Computed values

Q: What does r2SCAN+rVV10 give for Cs3NiO4 [P21/m]?
A: The volumetric mass density is 4.86 g/cm3 and the cohesive energy of the solid is 3.57 eV/atom.

Task: estimate the r2SCAN+rVV10 result for monoclinic SnNaI₃ [Cm].
Answer: heat of formation -0.88 eV/atom

Task: estimate the r2SCAN result for orthorhombic GaLa₃N [Imma].
Answer: atomic volume 26.0 Å3/atom

Task: estimate the LDA result for rhombohedral barium metatitanate [R3m].
Answer: computed E_gap 2.13 eV
Experiment gives BaTiO3 (P4mm) a band gap of 3.2 eV.

Task: estimate the r2SCAN result for FeMoO4 [C2/m].
Answer: volumetric mass density 5.63 g/cm3, ΔE vs. competing phases 29 meV atom⁻¹ and cohesive energy of the solid 5.51 eV/atom
Measurements on FeMoO4 (β (MnMoO4 type, monoclinic), C2/m) find a density of 4.368 g/cm³ (X-ray density).

Task: estimate the PBE result for tetragonal zinc chromite (ZnCr₂O₄) [I4₁/amd].
Answer: computed width of the largest electronic gap close to EF 1.360 eV and computed E_LUMO − E_HOMO 1.360 eV

Task: estimate the GW (G0W0 from PBEsol) result for NiAs-type BaO [P63/mmc] (-1% biaxial strain in the (0001) plane).
Answer: computed minimum direct band gap 3.759 eV
Experimentally, unstrained BaO (NaCl type, Fm-3m) has a smallest direct gap of 3.98 eV (single crystal, 2 K, direct gap at X point).

Task: estimate the r2SCAN+rVV10 result for Ga2(NH2)F5 [C2].
Answer: net magnetic moment μ 0.00 μB per atom

Q: What does r2SCAN+rVV10 give for trigonal Cs₃Ge₂Br₉ [P3m1]?
A: The atomic volume is 33.4 Å3/atom.

Task: estimate the r2SCAN result for monoclinic NiCoO₅P [C2/c].
Answer: volumetric mass density 4.69 g/cm3 and cohesive energy of the solid 5.12 eV/atom

Q: What does PBE give for Li3Ni2SbO6 [C2/m]?
A: The heat of formation is -1.45 eV/atom.

Task: estimate the rev-vdW-DF2 result for orthorhombic lithium perchlorate (LiClO₄) [Cmcm].
Answer: volumetric mass density 2.56 g/cm3
In experiments on LiClO4 (orthorhombic, Pnma), the density is 2.428 g/cm³.

Q: What does r2SCAN give for cubic PbY₃C [Pm3̄m]?
A: The room-temperature resistivity is 33.4 μΩ-cm.

Task: estimate the PBE+rVV10L result for a neutral missing Te atom (6-fold site) in triclinic ordered Sb₂Se₁.₅Te₁.₅ [P1̄] (supercell size: 30 atoms).
Answer: computed E_LUMO − E_HOMO 0.000 eV

Q: What does PBEsol give for orthorhombic Ga₃NP₂ [Imm2]?
A: The heat of formation is -0.35 eV/atom.

Q: What does PBEsol give for one-dimensional long-period superstructure Cu₃Pd [P4/mmm] (strained +5.4% in shear between [001] and [100])?
A: The computed E_gap is 0.00 eV.
Experimentally, unstrained Cu3Pd (Fm-3m) has a band gap of 0 eV (a metal, no gap).